formula; space group; system; method; remark; result; measured
Cu2 O5 Sr2; Ima2; -; r2SCAN meta-GGA; -; "largest spin moment within a sphere 0.34 μB; best other order less best altermagnet -1.5 meV per magnetic atom"; -
orthorhombic CaTiO3; Pnma; Cu substituting for Ca, 1 in 8; r2SCANh; doubtful; calculated widest gap near the Fermi level 2.483 eV; undoped CaTiO3 (perovskite, Pnma): band gap 3.5 eV (approximate)
Ga1 Hf3; Cmcm; -; r2SCAN meta-GGA; -; calculated band gap 0.00 eV; -
Ni8In3GaN2; P21/m; -; r2SCAN meta-GGA; -; energy of formation -0.11 eV per atom; -
Ag2 S6 Sc2 Sn1; C2/m; -; r2SCAN meta-GGA; -; calculated least direct gap with spin-orbit coupling 1.11 eV; -
Ni4 Sb4 Ti2 Zr1; I-42m; shear strain of +4.5% between the [100] and [001] directions; DFT (PBEsol); -; lowest optical phonon at the zone centre (negative if imaginary) 101.9 cm⁻¹; -
Cd1 La1 Rb1 S3; Cmcm; -; r2SCAN+rVV10; -; "mean Bader charge (Rb) 0.84 e; mean Bader charge (La) 1.91 e; mean Bader charge (Cd) 0.76 e; mean Bader charge (S) -1.17 e"; -
Ca2InNbO6; P21/c; (010) surface, ending in O over O and Ca, from the bulk band edges; HSE06 hybrid DFT; -; surface ionization energy 7.81 eV; -
Ag1 Rb1 S1 Se2 Zr1; P21/m; -; r2SCAN+rVV10; -; "energy above hull 0.0 meV/atom; cohesive energy 4.41 eV/atom; density 5.13 g/cm³"; -
Ca1 O11 Ti5; Pnma; p-type conduction; r2SCAN + spin-orbit coupling; The holes are so heavy that they may hop rather than move in bands, which the calculation assumes; "Seebeck coefficient at 300 K (doping 1e+18 per cm³) 744 μV/K; Seebeck coefficient at 300 K (doping 1e+19 per cm³) 545 μV/K; Seebeck coefficient at 300 K (doping 1e+20 per cm³) 346 μV/K; Seebeck coefficient at 300 K (doping 1e+21 per cm³) 143 μV/K"; -
Ir1 Si2; Fm-3m; -; the Boltzmann equation for a metal (on r2SCAN's electron-phonon coupling, with PBEsol's spin-orbit correction); -; "mean free path of electrons at 300 K in r2SCAN, with any correction for spin-orbit coupling 6.5 nm; phonon-limited resistivity at 300 K 18.08 μΩ cm; resistivity at 300 K of a square wire 8 nm wide in r2SCAN, with any correction for spin-orbit coupling 28.9 μΩ cm; Drude lifetime of the electrons at 300 K in r2SCAN, with any correction for spin-orbit coupling 6.9 fs; ratio of the highest to the lowest resistivity by direction in r2SCAN, with any correction for spin-orbit coupling 1.00; phonon-limited resistivity at 300 K along the best direction in r2SCAN, with any correction for spin-orbit coupling 18.08 μΩ cm"; -
Bi1 Mg2 Sn2; P21/m; -; r2SCAN+rVV10; -; "absorption of a small sphere in water (400 to 700 nm) 19 μm²/μm³; absorption of a small sphere in water (700 to 1350 nm) 1.2 μm²/μm³"; -
Ca2Ni3Ga; R-3m; -; DFT (PBEsol); -; "elastic constant C33 166.4 GPa; elastic constant C44 26.07 GPa; Poisson's ratio (Hill average) 0.312; longitudinal speed of sound in a polycrystal 5.075 km/s; transverse speed of sound in a polycrystal 2.651 km/s; elastic Debye temperature 352.5 K"; -
F7 Si1 Y1; P21; -; r2SCAN meta-GGA; -; "elastic constant (C11) 137 GPa; elastic constant (C12) 70.4 GPa; elastic constant (C13) 56.4 GPa; elastic constant (C22) 89.2 GPa; elastic constant (C23) 24.7 GPa; elastic constant (C33) 178 GPa"; -
Cl1 Cu1 Se2; P21/c; -; r2SCAN+rVV10; -; elastic constant (C46) 1.8 GPa; -
Al1 As1 In1 Sb1; Pmm2; +2.4% strain along [010], no Poisson relaxation; r2SCAN meta-GGA; -; lowest optical phonon at the zone centre (negative if imaginary) 38.84 cm⁻¹; -
SrThN2; R-3m; temperature: 600, bands: hse06, carriers: holes, doping: 19; strained cells' levels (r2SCAN, without spin-orbit coupling); -; holes' deformation potential 1.9 eV; -
Au6 Cu1 Sb1; P4/mmm; -; r2SCAN meta-GGA; -; "permittivity at 633 nm (ε1) -13; permittivity at 633 nm (ε2) 13"; -
LaRuSn3; Pm-3n; -; r2SCAN meta-GGA; -; "electrons per atom (filled shells, Sn 5s) 1.4; band centre from the Fermi level (filled shells, Sn 5s) -7.53 eV; electrons per atom (filled shells, Sn 5p) 2.5; band centre from the Fermi level (filled shells, Sn 5p) -2.94 eV"; -
ferroelectric NaNO2; -; -; vdW-DF3-opt2, Reuss's bound, as under hydrostatic pressure; -; bulk modulus 28 GPa; bulk modulus 21.9 GPa (single crystal, X-ray diffraction in a diamond anvil cell)
BiIrS; P213; holes; HSE06 + spin-orbit coupling; -; "Seebeck coefficient at 600 K (doping 1e+18 per cm³) 620 μV/K; Seebeck coefficient at 600 K (doping 1e+19 per cm³) 422 μV/K; Seebeck coefficient at 600 K (doping 1e+20 per cm³) 232 μV/K; Seebeck coefficient at 600 K (doping 1e+21 per cm³) 80 μV/K"; -
Cr3 F19 Sr5; P1; -; r2SCAN+U; -; "mean Bader basin volume (Sr) 17.0 Å³; mean Bader basin volume (Cr) 7.6 Å³; mean Bader basin volume (F) 14.4 Å³"; -
Co1 Cs1 K2 O2; I4/mmm; -; r2SCAN and HSE06; -; "strongest infrared line 709 cm-1; strongest infrared line's intensity 934 km/mol; total infrared intensity 1599 km/mol; highest polar longitudinal frequency 786 cm-1"; -
Ga1 Hf3 Sb2 Ti3; P-62m; 121Sb Mössbauer parameters; r2SCAN meta-GGA; -; "isomer shift against InSb (Sb) 2.58 mm/s; quadrupole coupling (Sb) 0.09 mm/s; field gradient Vzz (Sb) -0.21 ×10²¹ V/m²; field gradient's asymmetry (Sb) 0.00"; -